DFT results

BaSnO2 in Pmmn by r2SCAN+rVV10 → V/N 23.7 A^3/atom
YTiGe in P4/nmm, #129 by PBEsol → V/N 20.4 A^3/atom [experiment: volume = 20.85 Å³/atom (diffraction)]
InAlO3 in R3c, #161, (0001) biaxial strain, ε = -0.5% by r2SCAN → V/N 10.1 A^3/atom
Ca2PtNi3 in R-3m, #166 by HSE06 → V/N 16.1 A^3/atom
CsVAt3 in P63/mmc by r2SCAN+rVV10 → V/N 41.1 A^3/atom
BiTe2 in P-1, #2 by SCAN+rVV10 → V/N 33.8 A^3/atom
TaCuGa2 in P4/mmm, #123 by r2SCAN → V/N 14.6 A^3/atom
GaAl2P3 in P3m1, #156, (0001) biaxial strain, ε = -1.2% by PBEsol → V/N 20.0 A^3/atom
W(AsO3)(AsO4) in P3, #143 by r2SCAN+U → V/N 14.8 A^3/atom
Ag2CoSiTe4 in I-42m, #121, (001) biaxial strain, ε = +1.6% by PBEsol → V/N 27.7 A^3/atom
Ag3CuS2 in I41/a, #88, (001) biaxial strain, ε = +0.8% by SevenNet-0 (machine-learned potential) → V/N 20.6 A^3/atom [experiment: unstrained Ag3CuS2 (I41/amd): volume = 18.41 Å³/atom (diffraction)]
tetragonal SrZrO3 by MACE-MPA-0 (machine-learned potential) → V/N 14.4 A^3/atom [experiment: SrZrO3 (Pnma): volume = 13.79 Å³/atom (diffraction)]
Ba2OsOF6 in Cc, #9 by r2SCAN → V/N 15.7 A^3/atom
K2Ni5Si4 in C2/m, #12 by r2SCAN → V/N 18.2 A^3/atom
K4AuO in Cmcm, #63 by optB86b-vdW → V/N 35.0 A^3/atom
CsScO2 in R-3m, #166 by PBEsol → V/N 15.8 A^3/atom
ZnAlInO4 in Imma, #74 by r2SCAN+D4 → V/N 11.0 A^3/atom
Au2ZrAl in Fm-3m, #225 by r2SCAN → V/N 18.1 A^3/atom
Na3LiSe2 in P-4m2 by LDA → V/N 22.8 A^3/atom
Ba2MnO3 in C2/c, #15 by HSE06 → V/N 17.8 A^3/atom [experiment: Ba2MnO3 (Cc): volume = 17.88 Å³/atom (diffraction)]
La2Pt2GeAs in P-6m2, #187 by r2SCAN → V/N 22.8 A^3/atom
Al2SbTe4 in P4/nnc, #126 by r2SCAN+rVV10 → V/N 32.7 A^3/atom
Hg2SeTe in Pmm2 by PET-OMAD-S (machine-learned potential) → V/N 31.7 A^3/atom
SbN2Se2 in C2/m, #12 by rVV10 → V/N 26.0 A^3/atom
Ti8C3N in P63mc, #186 by r2SCAN → V/N 13.0 A^3/atom
Cu2Si2PBi3 in C2, #5 by r2SCAN → V/N 25.1 A^3/atom
ZnIrF6 in R-3 by PBEsol → V/N 12.6 A^3/atom
NaNO3 in Pmmn, #59 by MACE-MPA-0 (machine-learned potential) → V/N 13.4 A^3/atom [experiment: NaNO3 (R-3c): volume = 12.50 Å³/atom (diffraction)]
Sr4CmTi5O15 in C2/m, #12 by r2SCAN+U → V/N 11.9 A^3/atom
V2S5 in P21/m, #11, (001) biaxial strain, ε = +1% by LDA → V/N 18.8 A^3/atom
C10H12O8 in P-1, #2, pressurized to 6 GPa by PET-OMat-S+D3(BJ) (machine-learned potential) (remark: doubtful: it relaxed to a cell whose proportions differ from the given one's by over 8%) → V/N 7.8 A^3/atom [experiment: C10H12O8 (P-1) at ambient pressure: volume = 9.75 Å³/atom (110 K, diffraction)]
Sr2Y2O5 in Cmce, #64 by HSE06 → V/N 14.1 A^3/atom